crystal, symmetry, system, experimental value, theory, remark, result
α-molybdenum digermanide, -, at 600 K, -, r2SCAN, "metallic, and in good metals electrons carry most of the heat; the lattice part leaves out scattering by electrons, so may be too high", lattice contribution to the thermal conductivity 8.1 W/(m·K); isotope-pure lattice thermal conductivity (LTC) 8.9 W/(m·K); lattice thermal conductivity at a crystallite size of 100 nm 6.1 W/(m·K); phonon thermal diffusivity Dph 3.2 mm²/s; constant-volume heat capacity 2.58 MJ/(m³ K); mode-heat-capacity-weighted average anharmonic linewidth as a percentage of frequency 0.82
barium selenite, P21/m, at 300 K, -, r2SCAN, -, lattice contribution to the thermal conductivity parallel to a 2.4 W/(m·K); b-axis lattice thermal conductivity 1.9 W/(m·K); lattice thermal conductivity along [001] 1.8 W/(m·K)
AlIrBr6, C2, at 600 K, -, r2SCAN+rVV10, -, lattice contribution to the thermal conductivity parallel to a 3.1 W/(m·K); b-axis lattice thermal conductivity 2.9 W/(m·K); lattice thermal conductivity along [001] 0.75 W/(m·K)
Zn2VN3, Cmc21, at 600 K, -, r2SCAN, -, lattice contribution to the thermal conductivity 12 W/(m·K); isotope-pure lattice thermal conductivity (LTC) 12 W/(m·K); lattice thermal conductivity at a crystallite size of 100 nm 6.0 W/(m·K); phonon thermal diffusivity Dph 3.6 mm²/s; constant-volume heat capacity 3.30 MJ/(m³ K); mode-heat-capacity-weighted average anharmonic linewidth as a percentage of frequency 2.9
MgFeV(P2O7)2, P1, at 300 K, -, r2SCAN+U, -, lattice contribution to the thermal conductivity 3.0 W/(m·K); isotope-pure lattice thermal conductivity (LTC) 3.0 W/(m·K); lattice thermal conductivity at a crystallite size of 100 nm 2.3 W/(m·K); phonon thermal diffusivity Dph 1.4 mm²/s; constant-volume heat capacity 2.14 MJ/(m³ K); mode-heat-capacity-weighted average anharmonic linewidth as a percentage of frequency 2.1
Y2Ni2O7, Fd-3m, at 600 K, -, r2SCAN+U, -, lattice contribution to the thermal conductivity 5.0 W/(m·K); isotope-pure lattice thermal conductivity (LTC) 5.0 W/(m·K); lattice thermal conductivity at a crystallite size of 100 nm 3.7 W/(m·K); phonon thermal diffusivity Dph 1.4 mm²/s; constant-volume heat capacity 3.55 MJ/(m³ K); mode-heat-capacity-weighted average anharmonic linewidth as a percentage of frequency 3.2
ScPtBi, F-43m, at 600 K, -, r2SCAN, -, lattice contribution to the thermal conductivity 5.5 W/(m·K); isotope-pure lattice thermal conductivity (LTC) 5.5 W/(m·K); lattice thermal conductivity at a crystallite size of 100 nm 3.4 W/(m·K); phonon thermal diffusivity Dph 3.0 mm²/s; constant-volume heat capacity 1.80 MJ/(m³ K); mode-heat-capacity-weighted average anharmonic linewidth as a percentage of frequency 1.3
Ca3BiN, P63/mmc, at 600 K, -, r2SCAN+rVV10, -, lattice contribution to the thermal conductivity 2.8 W/(m·K); isotope-pure lattice thermal conductivity (LTC) 2.8 W/(m·K); lattice thermal conductivity at a crystallite size of 100 nm 2.4 W/(m·K); phonon thermal diffusivity Dph 1.7 mm²/s; constant-volume heat capacity 1.64 MJ/(m³ K); mode-heat-capacity-weighted average anharmonic linewidth as a percentage of frequency 4.0
Ni2FeSbO6, R3, at 600 K, -, r2SCAN+U, -, lattice contribution to the thermal conductivity parallel to a 6.2 W/(m·K); b-axis lattice thermal conductivity 6.2 W/(m·K); lattice thermal conductivity along [001] 6.4 W/(m·K)
2H-molybdenum disulphide, P63/mmc, at 600 K, -, r2SCAN+rVV10, -, lattice contribution to the thermal conductivity parallel to a 48 W/(m·K); b-axis lattice thermal conductivity 48 W/(m·K); lattice thermal conductivity along [001] 1.1 W/(m·K)
MgCd2ZnTe4, I-4, at 300 K, -, r2SCAN+rVV10, -, lattice contribution to the thermal conductivity parallel to a 4.8 W/(m·K); b-axis lattice thermal conductivity 4.8 W/(m·K); lattice thermal conductivity along [001] 4.4 W/(m·K)
MgAl2S4, Fd-3m, at 300 K, -, r2SCAN, -, lattice contribution to the thermal conductivity 11 W/(m·K); isotope-pure lattice thermal conductivity (LTC) 11 W/(m·K); lattice thermal conductivity at a crystallite size of 100 nm 6.2 W/(m·K); phonon thermal diffusivity Dph 5.6 mm²/s; constant-volume heat capacity 1.89 MJ/(m³ K); mode-heat-capacity-weighted average anharmonic linewidth as a percentage of frequency 1.4
ScInIrO6, P-31c, at 300 K, -, r2SCAN, -, lattice contribution to the thermal conductivity parallel to a 10 W/(m·K); b-axis lattice thermal conductivity 10 W/(m·K); lattice thermal conductivity along [001] 8.1 W/(m·K)
CdAlIO6, P-31c, at 300 K, -, r2SCAN, -, lattice contribution to the thermal conductivity 8.2 W/(m·K); isotope-pure lattice thermal conductivity (LTC) 8.3 W/(m·K); lattice thermal conductivity at a crystallite size of 100 nm 5.6 W/(m·K); phonon thermal diffusivity Dph 3.3 mm²/s; constant-volume heat capacity 2.49 MJ/(m³ K); mode-heat-capacity-weighted average anharmonic linewidth as a percentage of frequency 1.0
Ga2TeSe4, I4/m, at 600 K, -, r2SCAN+rVV10, -, lattice contribution to the thermal conductivity parallel to a 1.9 W/(m·K); b-axis lattice thermal conductivity 1.9 W/(m·K); lattice thermal conductivity along [001] 3.0 W/(m·K)
scheelite ytterbium orthophosphate, -, at 300 K, "YbPO4 (I41/amd): thermal conductivity = 11.71 W/(m K) (polycrystal, 98% dense, 293 K, from thermal diffusivity and specific heat)", r2SCAN, -, lattice contribution to the thermal conductivity 6.5 W/(m·K); isotope-pure lattice thermal conductivity (LTC) 6.5 W/(m·K); lattice thermal conductivity at a crystallite size of 100 nm 4.3 W/(m·K); phonon thermal diffusivity Dph 2.5 mm²/s; constant-volume heat capacity 2.61 MJ/(m³ K); mode-heat-capacity-weighted average anharmonic linewidth as a percentage of frequency 1.3
ordered Ga0.875Al0.125Sb, F-43m, at 600 K, -, r2SCAN+rVV10, -, lattice contribution to the thermal conductivity 15 W/(m·K); isotope-pure lattice thermal conductivity (LTC) 15 W/(m·K); lattice thermal conductivity at a crystallite size of 100 nm 5.3 W/(m·K); phonon thermal diffusivity Dph 10 mm²/s; constant-volume heat capacity 1.43 MJ/(m³ K); mode-heat-capacity-weighted average anharmonic linewidth as a percentage of frequency 1.2
CaLa2S2F4, I4/mmm, at 300 K, -, r2SCAN, -, lattice contribution to the thermal conductivity parallel to a 4.4 W/(m·K); b-axis lattice thermal conductivity 4.4 W/(m·K); lattice thermal conductivity along [001] 2.5 W/(m·K)
Na2ZnSi2O6, Fdd2, at 300 K, -, r2SCAN, -, lattice contribution to the thermal conductivity 2.6 W/(m·K); isotope-pure lattice thermal conductivity (LTC) 2.6 W/(m·K); lattice thermal conductivity at a crystallite size of 100 nm 2.0 W/(m·K); phonon thermal diffusivity Dph 1.1 mm²/s; constant-volume heat capacity 2.28 MJ/(m³ K); mode-heat-capacity-weighted average anharmonic linewidth as a percentage of frequency 3.5
CsLuW2O8, P2/c, at 300 K, -, r2SCAN, -, lattice contribution to the thermal conductivity parallel to a 0.66 W/(m·K); b-axis lattice thermal conductivity 2.0 W/(m·K); lattice thermal conductivity along [001] 3.1 W/(m·K)
SrVO(PO4), C2/c, at 300 K, -, r2SCAN+U, -, lattice contribution to the thermal conductivity parallel to a 4.1 W/(m·K); b-axis lattice thermal conductivity 3.4 W/(m·K); lattice thermal conductivity along [001] 3.8 W/(m·K)
inverse spinel CuFe2O4, Imma, at 300 K, "CuFe2O4 (phase not stated): thermal conductivity = 6.28 W/(m K) (298 K, approximate)", r2SCAN+U, -, lattice contribution to the thermal conductivity 16 W/(m·K); isotope-pure lattice thermal conductivity (LTC) 16 W/(m·K); lattice thermal conductivity at a crystallite size of 100 nm 8.4 W/(m·K); phonon thermal diffusivity Dph 5.4 mm²/s; constant-volume heat capacity 3.05 MJ/(m³ K); mode-heat-capacity-weighted average anharmonic linewidth as a percentage of frequency 1.6
MnOSe, Pnma, at 300 K, -, r2SCAN+rVV10, -, lattice contribution to the thermal conductivity 30 W/(m·K); isotope-pure lattice thermal conductivity (LTC) 31 W/(m·K); lattice thermal conductivity at a crystallite size of 100 nm 14 W/(m·K); phonon thermal diffusivity Dph 13 mm²/s; constant-volume heat capacity 2.24 MJ/(m³ K); mode-heat-capacity-weighted average anharmonic linewidth as a percentage of frequency 0.71
AgIn3P2Te2, P-4m2, at 300 K, -, r2SCAN+rVV10, -, lattice contribution to the thermal conductivity parallel to a 2.4 W/(m·K); b-axis lattice thermal conductivity 2.4 W/(m·K); lattice thermal conductivity along [001] 0.95 W/(m·K)